Q: What does r2SCAN+U give for FeScIrO6 in P-31c?
A: The rms displacement along one axis at 0 K (Fe) is 0.042 Å, the rms displacement along one axis at 0 K (Sc) is 0.043 Å, the rms displacement along one axis at 0 K (Ir) is 0.025 Å and the rms displacement along one axis at 0 K (O) is 0.053 Å.

Q: What does r²SCAN give for BaHg2ZnF8 in P2/m?
A: The mean electron effective mass is 0.51 electron masses.

Task: estimate the r²SCAN result for Ca3LaPd2 in Pmc2_1.
Answer: reflectance (450 nm) 38 %, reflectance (550 nm) 52 %, reflectance (633 nm) 64 % and reflectance (650 nm) 65 %

Q: What does r²SCAN give for Ni3Zn2Sn2 in R3m?
A: The plasma frequency is 5.90 eV, the rms Fermi velocity is 6.48 ×10⁵ m/s, the resistivity times mean free path is 9.79 ×10⁻¹⁶ Ω m², the lowest plasma frequency is 5.22 eV, the highest plasma frequency is 6.21 eV and the resistivity times mean free path along best axis is 9.14 ×10⁻¹⁶ Ω m².

Q: What does TASK give for BaSr3O4 in Pm-3m?
A: The calculated smallest direct gap is 3.967 eV.

Task: estimate the r²SCAN result for Y3RhIr2 in P4/mmm.
Answer: plasma frequency 3.90 eV, rms Fermi velocity 6.35 ×10⁵ m/s, resistivity times mean free path 23.5 ×10⁻¹⁶ Ω m², lowest plasma frequency 3.84 eV, highest plasma frequency 3.93 eV and resistivity times mean free path along best axis 22.8 ×10⁻¹⁶ Ω m²

Q: What does r²SCAN give for Mg2ZrIr2 in Cmmm?
A: The plasma frequency is 4.43 eV, the rms Fermi velocity is 6.85 ×10⁵ m/s, the resistivity times mean free path is 18.2 ×10⁻¹⁶ Ω m², the lowest plasma frequency is 2.96 eV, the highest plasma frequency is 6.23 eV and the resistivity times mean free path along best axis is 10.2 ×10⁻¹⁶ Ω m².

Task: estimate the HSE06 + SOC result for holes in Ge4SiS6 in Cc.
Answer: Seebeck coefficient at 600 K (doping 1e+18 per cm³) 666 μV/K, Seebeck coefficient at 600 K (doping 1e+19 per cm³) 468 μV/K, Seebeck coefficient at 600 K (doping 1e+20 per cm³) 273 μV/K and Seebeck coefficient at 600 K (doping 1e+21 per cm³) 93 μV/K

Task: estimate the GGA-PBEsol result for Al2CTe in P-4m2 (remark: without LO-TO splitting).
Answer: highest zone-center phonon frequency 654 cm⁻¹

Task: estimate the r²SCAN result for Sc3Ru3SiAs2 in P-62m.
Answer: shear modulus 96.2 GPa, Young's modulus 242 GPa, Poisson ratio 0.26, density 7.18 g/cm³, hydrostatic bulk modulus 168 GPa and universal anisotropy index 0.01

Q: What does r2SCAN+rVV10 give for RbCdBr3(0 0 1) surface in Pnma (Br-terminated, with Rb beneath, from the bulk band edges)?
A: The surface ionization energy is 6.5 eV.

Task: estimate the r²SCAN result for Tl2Zr3OF12 in R-3m.
Answer: volume 14 Å³ per atom
In the lab, Tl2Zr3OF12 (R-3m) shows a volume of 14.28 Å³/atom (293 K, diffraction).

Q: What does r²SCAN give for NaTmS2 in R-3m (at 600 K)?
A: The frequency below which heat is carried in 100 nm grains (50%) is 75 cm-1 and the frequency below which heat is carried in 100 nm grains (90%) is 148 cm-1.

Q: What does HSE06 give for IrRh2CoAl4 in R-3m?
A: The calculated band gap is 0.0 eV.

Task: estimate the r²SCAN result for BaCu2Si3 in Cmcm.
Answer: interband ε2 (0.5 eV) 33, interband ε2 (0.75 eV) 23, interband ε2 (1 eV) 18, interband ε2 (1.25 eV) 22, interband ε2 (1.5 eV) 25 and interband ε2 (2 eV) 17

Q: What does HSE06 give for AuInSe2 in I-42m?
A: The electronic permittivity is 6.60, the refractive index is 2.57, the birefringence is 0.142, the reflectance below the gap is 0.193 and the electronic polarisability is 17.2 Å³ per formula unit.

Task: estimate the r²SCAN result for Ti4C2Se in Cmcm.
Answer: states at the Fermi level per eV per atom of its element (Ti 3d) 0.92, states at the Fermi level per eV per atom of its element (C 2p) 0.075 and states at the Fermi level per eV per atom of its element (Se 4p) 0.096

Q: What does r²SCAN give for Ba3NpN4 in Pmn21?
A: The distance to the next valence band of its spin is 0.33 eV.

Task: estimate the r²SCAN result for delafossite CuAlO2(11-20) surface in R-3m (CuAlO2-terminated, with CuAlO2 beneath).
Answer: empty surface states below conduction bottom 0.26 eV and tensile surface stress averaged over directions 1.0 N/m

Q: What does r2SCAN+rVV10 give for Ba2Ca2P2O in I4/mmm?
A: The formation energy is -1.9 eV per atom.

Q: What does r2SCAN with HSE06 band edges give for a sulfur vacancy defect (VS) in BaAgSF in P4/nmm (in the growth regime where the defect forms most readily) (remark: further charges may be stable)?
A: The formation energy with Fermi level in mid gap is 1.74 eV.

Task: estimate the RPA+ on r2SCAN's orbitals result for Vac_{K} migration in rock-salt KF (1- charge state).
Answer: migration barrier (one hop, over the shortest distance, 3.76 Å) 0.77 eV

Task: estimate the r²SCAN result for the (111) surface of Sc2GaGe in Amm2 (ending in Ga over Sc and, on the other side, ending in Ge over Sc).
Answer: mean surface energy 1.21 J/m² and mean tensile surface stress averaged over directions 1.2 N/m

Task: estimate the r²SCAN result for Gd3Y13O24 in C2 (at 600 kelvin).
Answer: median free path (heat carriers) 61 nm, median speed (heat carriers) 3.2 km/s and median lifetime (heat carriers) 14 ps